compound & symmetry & case & functional & result & measured \\
\hline
Cs$_2$Rb$_3$AgSb$_2$ & R$\bar{3}$m & - & r2SCAN+rVV10, harmonic & highest phonon frequency calculated with r2SCAN 197 1/cm; max. imag. phonon freq. (r2SCAN, listed as negative, 0 if none) 0 1/cm; frequency of the lowest-lying optic mode at the Brillouin-zone centre (r²SCAN, imaginary taken as negative) 11 1/cm; mean vibration frequency of rubidium atoms with the r²SCAN meta-GGA 65 1/cm; ⟨F⟩_Rb (r²SCAN) 24 N/m & - \\
vacancy-ordered double perovskite cesium hexachlorotungstate(IV) & - & - & DFT-PBEsol & electronic density of states near the Fermi level (within about 0.2 eV) 1.357 states/eV per atom; G$_{VRH}$ 6.40 GPa; VRH-averaged elastic modulus E 16.38 GPa; elastic constant C$_{11}$ 18.97 GPa; elastic constant C$_{12}$ 9.15 GPa; elastic constant C$_{44}$ 7.63 GPa & - \\
CsVBr4 & P4/mbm & - & r2SCAN+U+rVV10 & E$_f$ -1.33 eV atom⁻¹ & - \\
CuBe$_2$BS$_4$ & I$\bar{4}$ & temperature: 600, bands: hse06, carriers: holes, doping: 19 & r2SCAN's bands fitted to HSE06's (with spin-orbit coupling) & E$_{CBM}$ − E$_{VBM}$ of the bands used (HSE06+SOC) 3.04 eV & - \\
Zr$_3$Nb$_2$Al$_3$B & P6$_3$/mcm & - & a learned potential, at 300 K with vibrations, on a structure that the potential relaxed and DFT didn't & vibrationally corrected equilibrium volume at room temperature (machine learning interatomic potential) 17.48 Å³ per atom & - \\
TaMn$_4$Co$_{10}$Ge$_5$ & I4/m & - & DFT-r2SCAN & site magnetic moment (max.) 3.34 μB; μ_0M_s 1.12 T; modulus of the electron spin polarization P(E$_F$) 99 %; energy of the lowest non-ferromagnetic order relative to the ferromagnetic state 136 meV per magnetic atom & - \\
dibarium silicide & Fm$\bar{3}$m & - & DFT-HSE06 & E$_f$ -0.35 eV atom⁻¹ & Ba2Si (Pnma): formation enthalpy -107 kJ/mol (powder, Knudsen effusion vapour pressures) \\
LiBe$_2$(BO$_3$)F$_2$ & C2 & - & DFT-r2SCAN & E$_f$ -3.00 eV atom⁻¹ & - \\
cubic titanium trialuminide & - & - & DFT-r2SCAN & atomic volume 15.5 Å³ per atom & - \\
Ca3Zn2Si4 & P-62m & - & DFT-r2SCAN & bulk modulus B$_0$ 66 GPa & - \\
Ba$_3$Mg$_4$Cd$_2$As$_6$ & P31m & - & DFT-r2SCAN & E$_f$ -1.04 eV atom⁻¹ & - \\
PbO & P213 & - & r2SCAN+rVV10 & atomic volume 19.0 Å³ per atom & PbO (P4/nmm): volume 19.63 Å³/atom (78 K, diffraction) \\